Calculated properties

When Mo2NbCN2 (space group P3m1) is calculated with PBEsol, the heat of formation is -0.64 eV per atom. When monoclinic Cu1 O1 Sb1 Se2 Sr1 (space group P21/m, monoclinic) is calculated with r²SCAN+rVV10, the crystal density is 5.94 g/cc, the decomposition energy (negative if stable) is -10 meV/atom and the cohesive energy is 4.18 eV per atom. We ran r²SCAN+rVV10 on trigonal Bi2 La1 O3 (space group P-3m1, trigonal) and found that its atomic volume is 21.5 Å³ per atom. We ran PBE0@PBE on cubic Cs1 K2 P1 (space group Fm-3m, cubic) and found that its computed minimum direct band gap is 2.525 eV. When orthorhombic In4 Ir1 Na1 (space group Fmmm, orthorhombic) is calculated with r2SCAN, the heat of formation is -0.19 eV per atom. When cubic Ag1 W1 (space group Pm-3m, cubic) is calculated with vdW-DF-cx, the atomic volume is 16.2 Å³ per atom. We ran PET-OMAD-S (machine-learned potential) on hexagonal C2 Si1 Zr1 (space group P63mc, hexagonal) and found that its heat of formation is 0.05 eV per atom. We ran r²SCAN+rVV10 on SnReCl8 (space group Immm) and found that its computed direct gap E_g^dir is 0.37 eV. We ran PBEsol on cubic Mg2C (dimagnesium carbide) (space group Fm-3m, cubic) (-2.4% strain applied along the [001] axis) and found that its atomic volume is 13.0 Å³ per atom. We ran HSEsol on tetragonal Li1 Rb1 S4 Zn3 (space group I-4m2, tetragonal) and found that its atomic volume is 20.7 Å³ per atom. When ⅔ As + ⅓ P on Ge(111) at +0.7% strain is calculated with LDA, the grafting energy E_graft is 0.381 eV per site, the ionization energy is 5.31 eV and the electron affinity χ_s is 5.31 eV. We ran r2SCAN on tetragonal Ge1 Hf1 Ru2 (space group P4/mmm, tetragonal) and found that its lowest q = 0 optical phonon frequency ν_opt (minus sign if imaginary) is 122.5 1/cm, its phonon resistivity ρ_ph perpendicular to c at T = 300 K is 22.81 μΩ cm, its phonon-limited electrical resistivity ρ_c at 300 K is 116.7 μΩ cm, its λ is 0.367 and its electronic mean free path at T = 300 K is 14.21 nm. We ran PET-OMat-S+D3(BJ) (machine-learned potential) on trigonal Ga2 In2 S1 Se3 (space group P3m1, trigonal) ((0001) biaxial strain, ε = +1.5%) and found that its lowest q = 0 optical phonon frequency ν_opt (minus sign if imaginary) is 19.29 1/cm. We ran r2SCAN on anti-NiAs-type niobium nitride and found that its atomic volume is 10.7 Å³ per atom. In experiments on NbN (P63/mmc), the volume is 10.55 Å³/atom (diffraction). When CuSeCN (space group P63mc) is calculated with r²SCAN+D4, averaged at 300 K, the avg. m_h* is 0.84 m_0. When HfTa2CN2 (space group P3m1) is calculated with PBEsol, the atomic volume is 11.0 Å³ per atom. We ran r2SCAN on trigonal C1 Mo1 Ti1 (space group P3m1, trigonal) and found that its lowest q = 0 optical phonon frequency ν_opt (minus sign if imaginary) is 175.0 1/cm. When the (11-20) face of rhombohedral MgSnN2 (magnesium tin nitride) (space group R3m, rhombohedral) (5.1-Å-thick slab) is calculated with PBEsol, the surface IP is 4.96 eV. When hexagonal Ni1 O3 Rb1 (space group P63/mmc, hexagonal) is calculated with r2SCAN, the crystal density is 4.26 g/cc, the cohesive energy is 3.79 eV per atom and the electronic density of states at the Fermi level N(E_F) is 0.65 per eV per atom. We ran r2SCAN on orthorhombic Na2 Pt3 S4 (space group Fmmm, orthorhombic) and found that its total magnetic moment per atom is 0.00 μB per atom. We ran r²SCAN on MoS2, doped with 10^18.5 cm⁻³ P and 10^16.6 cm⁻³ O, grown at 1100 °C with anion share 1 and 10^−4 bar of hydrogen, annealed at 600 °C (remark: hydrogen from H2 or its compound with the anion, whichever gives it the lower chemical potential) and found that its log10 of the hole concentration in cm⁻³ is 17.95, its acceptor transition level relative to the VBM is 0.109 eV, its base-10 logarithm of the compensating charge per cubic centimeter is 15.24 and its supersaturation of the dopant is 1.11 eV. We ran r2SCAN on Nb3AsSe3 (space group P63/m) and found that its heat of formation is -0.96 eV per atom. We ran r2SCAN on tetragonal Cd1 Ti2 (space group I4/mmm, tetragonal) (under biaxial strain of +1.6% in the (001) plane, other dimensions fixed) and found that its lowest q = 0 optical phonon frequency ν_opt (minus sign if imaginary) is 99.57 1/cm. We ran r²SCANh on trigonal Au3 C6 Cd1 K1 N6 (space group P312, trigonal) and found that its computed direct gap E_g^dir is 3.07 eV, its computed E_g (with SOC) is 2.78 eV, its crystal density is 4.42 g/cc and its decomposition energy (negative if stable) is 248 meV/atom.